First-principles data

crystal, space group, case, experiment, theory, remark, result
ZrP2O7, Pnnm, electrons, -, r2SCAN + spin-orbit coupling, -, maximum PF/τ at 300 K 6.6 ×10¹⁰ W/(m K² s); maximum PF/τ at 600 K 19 ×10¹⁰ W/(m K² s); maximum PF/τ at 900 K 28 ×10¹⁰ W/(m K² s)
PtSi3As2, P1, -, -, r2SCAN, -, Si–As nearest-neighbor distance 2.34 Å; Pt–Si nearest-neighbor distance 2.35 Å; Si–Si nearest-neighbor distance 2.39 Å
orthorhombic lithium thiogallate, -, at 300 K, -, r2SCAN, -, heat-carrier mean free path (median) 100 nm; median v_g of heat-carrying phonons 2.4 km/s; median lifetime of heat-carrying phonons 37 ps
Ti2RuPd, P4/mmm, -, -, r2SCAN, -, intraband plasma frequency 4.92 eV; root mean square (RMS) electron velocity on the Fermi surface 3.79 ×10⁵ m/s; ρ_0 × λ 8.24 ×10⁻¹⁶ Ω m²; lowest plasma frequency ω_p 4.74 eV; largest principal plasma frequency 5.25 eV; ρ_0λ along the best axis 7.33 ×10⁻¹⁶ Ω m²
C(0001) [P6₃/mmc]/CeO₂(111) [Fm-3m], -, -, -, r2SCAN+rVV10, this method failed a lab check: work of separation, work of separation 0.366 J m-2
Cs₂Ag₂BaCl₆, "C2/m, no. 12", -, -, r2SCAN+rVV10, -, Ag–Cl nearest-neighbor distance 2.44 Å; Ba–Cl nearest-neighbor distance 3.01 Å; Cs–Cl nearest-neighbor distance 3.44 Å
Y₂Co₃NiGe₄, "P-4m2, no. 115", -, -, r2SCAN, -, mean atomic volume 15.9 Å3/atom
Au3SiP7, P21/m, -, -, r2SCAN, -, mean atomic volume 18.2 Å3/atom
AgCu₂NbSe₄, "P-42m, no. 111", "point defect V_Se, in the growth that favours it most", -, r2SCAN+rVV10 with HSE06 band edges, further charges may be stable, formation energy in the +1 charge state with the Fermi level at the valence band maximum 2.88 eV; formation energy in the 0 charge state with the Fermi level at the valence band maximum 3.19 eV; formation energy in the -1 charge state with the Fermi level at the valence band maximum 4.95 eV; formation energy in the -2 charge state with the Fermi level at the valence band maximum 7.36 eV
2H-silicon carbide, "P6₃mc, no. 186", started as wurtzite, volume 10.34 Å³/atom (diffraction), PET-OMAD-S (machine-learned potential), -, mean atomic volume 10.4 Å3/atom
La₂NiGe₂, "C2/m, no. 12", -, -, r2SCAN, -, elastic modulus c11 94.4 GPa; elastic modulus c12 46.0 GPa; elastic modulus c13 40.6 GPa; elastic modulus c22 127 GPa; elastic modulus c23 48.2 GPa; elastic modulus c33 127 GPa
Sr₂ZnTe₂F₂, "P-4m2, no. 115", -, -, HSE06, -, computed minimum direct energy gap 2.703 eV
C₁₆H₁₅BrN₂O, "P-1, no. 2", -, -, r2SCAN+rVV10 shifted to the HSE06 gap, -, zero-frequency electronic refractive index 1.78; electronic dielectric constant 3.17; refractive index at a wavelength of 589 nm 1.83; birefringence in the long-wavelength limit 0.290; refractive-index anisotropy at 589 nm 0.334; Abbe number V_d 19
Hg5S3Te2, I-4m2, -, -, Stillinger-Weber (force field), -, B_0 54 GPa
Al2GeS, I-42d, start: r²SCAN, -, G0W0@r2SCAN, -, minimum direct gap minus fundamental gap from G0W0 on top of r2SCAN 0.40 eV
SrAl₂Ge₂O₈, "P-3, no. 147", n-type carriers, -, r2SCAN + spin-orbit coupling, -, "S (900 K, doping 1e+18 cm⁻³) -534 uV/K; S (900 K, doping 1e+19 cm⁻³) -337 uV/K; S (900 K, doping 1e+20 cm⁻³) -155 uV/K"
rhombohedral BiAlO₃, -, -, -, r2SCAN, signs depend on the cell's orientation, ionic contribution to the clamped EO tensor element r51 13.9 pm/V; ionic contribution to the clamped EO tensor element r33 11.8 pm/V; ionic contribution to the clamped EO tensor element r13 9.08 pm/V; ionic contribution to the clamped EO tensor element r22 4.47 pm/V
Heusler ScNi₂Sn, "Fm-3m, no. 225", "(100) slab, terminated by 2 Ni, with ScSn beneath and, on the other side, ScSn-terminated, with 2 Ni beneath", -, r2SCAN, -, mean surface excess energy per unit area 1.74 J m-2; mean direction-averaged surface stress (tensile positive) 1.8 N/m
FeSi-type manganese monosilicide, -, -, formation enthalpy -60.7 kJ/mol (298 K), r2SCAN+rVV10, -, E_f -0.37 eV/atom
V2O5, P21/c, -, "V2O5 (Pmmn): electronic permittivity 4, refractive index 2.42", HSE06, -, electronic dielectric constant 4.94; refr. index 2.22; optical anisotropy Δn 0.154; reflectivity below the band gap 0.144; electronic polarizability α_e 11.6 Å³ per formula unit
C₁₂H₉BrCl₃NO, "P-1, no. 2", -, -, HSE06, -, computed band gap E_g 4.38 eV
Sn2Cd2Se3Te, C2/m, -, -, r2SCAN, -, lattice parameter along the a axis 13.90 Å; lattice parameter b 4.247 Å; c 7.275 Å; crystallographic density D_x 6.503 g/cm^3; mean nearest-neighbour (NN) spacing 2.874 Å; angle between the a and c axes of the conventional cell 100.6 °
AgScO₂(0001) [R-3m]/InGaP₂(112) [P-4m2] [zincblende (110)], -, -, -, r2SCAN+rVV10, -, work of separation 1.49 J m-2; minimum atom–atom distance between film and substrate 2.17 Å; interface dipole (ID) -1.46 eV
CrB-type ThCo, -, -, -, r2SCAN, -, EFG V_zz (Th) -22.6 ×10²¹ V/m²; asymmetry parameter of the electric field gradient at Th 0.02; magnitude of C_Q(Th) 1701 MHz; highest nuclear quadrupole resonance frequency of thorium 510 MHz; EFG V_zz (Co) -4.36 ×10²¹ V/m²; asymmetry parameter of the electric field gradient at Co 0.57